{"formula": "Pb3Ta2Sb2O13", "sg": "Cm", "xc": "r2SCAN meta-GGA", "density ρ [g/cm³]": 8.15, "atomisation energy per atom [eV per atom]": 5.41}
{"formula": "CrSiO3", "sg": "Pnma", "xc": "a learned potential, on a structure that the potential relaxed and DFT didn't", "mean atomic volume of the structure optimised with a machine-learned potential and not with DFT [A^3/atom]": 10.86, "MLIP formation energy (MLIP-relaxed structure, no DFT relaxation) [eV per atom]": -2.586, "machine-learned force field energy above the hull of competing phases (MLFF-optimised geometry, not optimised by DFT) [meV per atom]": 99}
{"formula": "ZrHfN2", "sg": "R-3m", "xc": "DFT (PBEsol)", "bulk elastic modulus [GPa]": 279}
{"formula": "La2Pt2AsP", "sg": "P-3m1", "xc": "r2SCAN meta-GGA", "modulus of rigidity [GPa]": 49, "E [GPa]": 128}
{"formula": "LiBe4", "sg": "P-3m1", "xc": "DFT (PBEsol)", "net magnetization [μB/atom]": 0.0}
{"formula": "CaIr2As2", "sg": "I4/mmm", "case": "nonmagnetic calculation", "xc": "r2SCAN meta-GGA", "density ρ [g/cm³]": 10.02, "atomisation energy per atom [eV per atom]": 5.04, "DOS at EF [per eV per atom]": 0.36}
{"formula": "CrFeB4", "sg": "P-6m2", "case": "Co_Fe, substitution level 1/4", "xc": "WC", "density of states within about 0.4 eV of the Fermi energy [states/eV per atom]": 0.474}
{"formula": "spinel cobalt(II) chromite", "case": "transition: Curie", "xc": "r²SCAN+rVV10 fit to orders", "Curie–Weiss temperature ΘCW from exchange parameters fitted to magnetic orderings [K]": -497, "experiment": "Curie-Weiss temperature = -650 K (spinel)"}
{"formula": "Y3IrBr3", "sg": "P21/m", "xc": "r²SCAN+rVV10", "ratio of the largest to the intermediate principal plasma frequency": 1.9}
{"formula": "tetragonal BaO2", "sg": "I4/mmm", "xc": "PET-MAD-S 1.6 (machine-learned potential)", "atomic volume [A^3/atom]": 16, "experiment": "volume = 16.33 Å³/atom (diffraction)"}
{"formula": "MgSn2O3", "sg": "Cmme", "case": "sheet, 1 layer", "xc": "r²SCAN+D3(BJ)", "cleaving energy [J/m^2]": 0.3}
{"formula": "Li2PdPt", "sg": "Pnma", "case": "wavelength: 633, thickness: 10", "xc": "r²SCAN+rVV10", "b*": 4, "metric chroma (C*)": 4, "solar absorptance of a flat surface [%]": 36, "luminous transmittance in daylight (10 nm film) [%]": 52, "width of the spectral range with hyperbolic behavior [eV]": 1.60, "variation of reflectance R with polarisation at 633 nm [points]": 51}
{"formula": "In2PN", "sg": "P-4m2", "xc": "SCAN", "remark": "doubtful: it includes the strain energy of another functional's geometry", "InP–InN mixing energy (F-43m endmembers as reference) [meV per atom]": 157.5}
{"formula": "barium monoferrite (BaFe2S4)", "sg": "I4/m", "case": "(001) in-plane biaxial strain of +1.6%", "xc": "r2SCAN meta-GGA", "remark": "doubtful", "mh* (harmonic average over directions) [mₑ]": 2.374}
{"formula": "KEuPd5Cu5", "sg": "Cmm2", "xc": "PET-OMat-S (machine-learned potential)", "ΔHf [eV per atom]": -0.2}
{"formula": "Ag3Pb", "sg": "Pm-3m", "xc": "PW91", "calculated VBM–CBM gap [eV]": 0.0}
{"formula": "K3AgSe2", "sg": "R-3c", "xc": "r²SCAN+rVV10", "remark": "without LO-TO splitting", "top zone-centre optical mode [1/cm]": 255}
{"formula": "Sc3GaN", "sg": "Pm-3m", "xc": "r2SCAN meta-GGA", "minimum over directions of the r2SCAN phonon-limited resistivity ρ at 300 K [uOhm cm]": 22.08}
{"formula": "Ba2TiNbO6", "sg": "Fm-3m", "xc": "DFT (PBE)", "calculated VBM–CBM gap [eV]": 0.0}
{"formula": "plumbous iodide", "sg": "P2_1/c", "xc": "r²SCAN+rVV10", "remark": "without LO-TO splitting", "top zone-centre optical mode [1/cm]": 105, "experiment": "PbI2 (P-3m1): highest zone-centre phonon = 93.97 cm⁻¹ (film, Raman spectroscopy)"}
{"formula": "AlNb2O6", "sg": "Cmmm", "xc": "r²SCAN+D4", "ΔHf [eV per atom]": -3.0}
{"formula": "rhombohedral Sb", "sg": "R-3m", "case": "+2% biaxial strain in the (0001) plane", "xc": "DFT (PBE)", "softest optical mode frequency at q = 0 (negative if unstable) [1/cm]": 87.54}
{"formula": "Sr3P6O6N8", "sg": "P-3", "xc": "an estimate of Eu²⁺'s light (r²SCAN+U ΔSCF and a learned potential's force constants, scaled to measurement)", "predicted 5d → 4f emission energy Eem of Eu²⁺ [eV]": 2.44}
{"formula": "HoCuS2", "sg": "Pnma", "xc": "r2SCAN meta-GGA", "electronic part of the relative permittivity (εel)": 7.17, "lowest optical phonon frequency at Γ [1/cm]": 35, "highest phonon frequency at Γ with the non-analytical term correction [1/cm]": 371, "average polar-mode frequency ⟨ω⟩ [1/cm]": 162}
{"formula": "cation-first junction between Ga3InSb4 and underlying AlGa2InSb4 held at +0% strain", "xc": "HSE06 with PBE spin-orbit shift and PBE potential alignment", "remark": "positive if it keeps its carrier in the second material", "VB offset [eV]": -0.106, "ΔEc [eV]": -0.232}
{"formula": "B2 VRu", "sg": "Pm-3m", "case": "[001], [110] shear strain component = +5.4%", "xc": "PET-OMat-S (machine-learned potential)", "strain energy [meV per atom]": 11.53, "shearing stress [GPa]": 5.098}
{"formula": "Ga4P3SCl", "sg": "Pca2_1", "xc": "HSE06 hybrid DFT", "calculated VBM–CBM gap [eV]": 2.7}
{"formula": "MoSiC2", "sg": "P-4m2", "xc": "DFT (PBEsol)", "remark": "without LO-TO splitting", "top zone-centre optical mode [1/cm]": 721}
{"formula": "lead aluminate", "sg": "Ama2", "xc": "r²SCAN, averaged at 300 K", "average hole effective mass [mₑ]": 2.46}
{"formula": "TlLu2AgSe4", "sg": "R-3m", "xc": "HSE06 hybrid DFT", "calculated VBM–CBM gap [eV]": 1.9}
{"formula": "K2CrP2", "sg": "Ibam", "xc": "r²SCAN+rVV10", "density ρ [g/cm³]": 2.40, "energy relative to competing phases [meV per atom]": 27, "atomisation energy per atom [eV per atom]": 3.02}
{"formula": "TeSe3", "sg": "R-3c", "xc": "HSE06 hybrid DFT", "calculated VBM–CBM gap [eV]": 0.0}